{"formula": "tetragonal MoNb₂Ru", "sg": "P4/mmm, tetragonal", "case": "99Ru Mössbauer effect", "xc": "DFT (r2SCAN)", "isomeric shift of ruthenium referred to Ru metal [mm/s]": 0.06, "signed quadrupole coupling constant (QCC) of Ru [mm/s]": 0.57, "principal component of the electric field gradient at the ruthenium site [×10²¹ V/m²]": 7.37, "η_Q(Ru)": 0.00}
{"formula": "monoclinic Ba₆S₅Te", "sg": "C2/m, monoclinic", "xc": "TASK", "directionally averaged hole effective mass (harmonic mean) [mₑ]": 0.844}
{"formula": "rhombohedral BiLa₂Te", "sg": "R3̄m, rhombohedral", "case": "(112̄0) face, t_film = 6.9 Å", "xc": "optB88-vdW", "E_vac − E_F [eV]": 3.40}
{"formula": "monoclinic C₁₀H₈B₂N₄F₄", "sg": "C2/m, monoclinic", "xc": "r2SCAN+rVV10 shifted to the HSE06 gap", "refractive index along the b axis at 589 nm": 1.61, "RI at 589 nm (along c)": 1.87, "refractive index along a* (λ = 589 nm)": 3.33}
{"formula": "tetragonal Ga₂S₄Zn", "sg": "I4̄2m, tetragonal", "xc": "a hybrid's calculation of manganese's light (HSE06 ΔSCF on r2SCAN+U's structure, scaled to measurement)", "emission energy E_em of Mn²⁺ [eV]": 1.95}
{"formula": "tetragonal BaGeSiZn₂", "sg": "I4mm, tetragonal", "xc": "DFT (PBEsol)", "C33 [GPa]": 111.0, "C44 [GPa]": 56.58, "Drude plasma energy ħω_p averaged over directions [eV]": 3.739, "unscreened plasma energy in the basal plane [eV]": 4.033, "ω_p ∥ c [eV]": 3.066, "orientationally averaged ρλ figure of merit [10⁻¹⁶ Ω m²]": 28.41}
{"formula": "Y3Mg2Cu3", "sg": "Cmcm", "xc": "DFT (r2SCAN)", "remark": "the magnetic order is undecided", "site magnetic moment (max.) [μB]": 0.09, "μ_0M_s [T]": 0.03, "modulus of the electron spin polarization P(E_F) [%]": 6}
{"formula": "rhombohedral Mo₄V", "sg": "R3̄m, rhombohedral", "xc": "DFT (r2SCAN)", "wavelength at the reflectance minimum [nm]": 400, "dip reflectance [%]": 55}
{"formula": "monoclinic C₃₀H₁₈", "sg": "P2₁/c, monoclinic", "case": "P = 6 GPa", "xc": "r2SCAN+D3(BJ)", "volume [A^3/atom]": 7.5, "measured": "C30H18 (P21/c) at ambient pressure: volume = 9.30 Å³/atom (100 K, diffraction)"}
{"formula": "rhombohedral HfN₂VZr", "sg": "R3m, rhombohedral", "xc": "DFT (PBEsol)", "compression modulus [GPa]": 229}
{"formula": "monoclinic Cl₂O₇Pr₂Ta₂", "sg": "C2/m, monoclinic", "case": "(010) face, top layer Cl2O7Pr2Ta2, then Cl2O7Pr2Ta2, from the bulk band edges", "xc": "DFT (r2SCAN)", "remark": "4f levels left out", "surface electron affinity χ [eV]": 2.92}
{"formula": "monoclinic HfLu₂O₅", "sg": "C2/c, monoclinic", "xc": "hybrid DFT (HSE06)", "lowest zone-centre optic mode frequency (negative when imaginary) [cm-1]": 85.16}
{"formula": "orthorhombic Ba₂O₄Pa", "sg": "Pbam, orthorhombic", "xc": "DFT (r2SCAN)", "average self-force constant of Ba [N/m]": 98, "average self-force constant of Pa [N/m]": 360, "average self-force constant of O [N/m]": 101}
{"formula": "breyite (CaSiO3)", "sg": "P-1", "case": "at 300 K", "xc": "DFT (r2SCAN)", "κ_L [W m-1 K-1]": 3.0, "isotope-pure lattice thermal conductivity (LTC) [W m-1 K-1]": 3.0, "lattice thermal conductivity at a crystallite size of 100 nm [W m-1 K-1]": 2.4, "thermal diffusivity of the lattice [mm²/s]": 1.3, "C_V [MJ/(m³ K)]": 2.25, "heat-capacity-weighted mean anharmonic linewidth relative to frequency (%)": 2.0, "measured": "thermal conductivity = 2.6 W/(m K) (wollastonite, ceramic)"}
{"formula": "alpha-Mg₂O₄Si", "xc": "Boltzmann equation in r2SCAN", "r2SCAN BTE coherent share of κ_lat at 300 K [%]": 5.00, "r2SCAN BTE mode-averaged phonon linewidth normalized by frequency at 300 K [%]": 1.20}
{"formula": "Ag8In3", "sg": "C2/m", "case": "+2.4% shear strain between [100] and [010]", "xc": "MACE-MPA-0 (machine-learned potential)", "strain-induced change in total energy [meV atom⁻¹]": 1.019, "shear component of the stress tensor [GPa]": 0.712}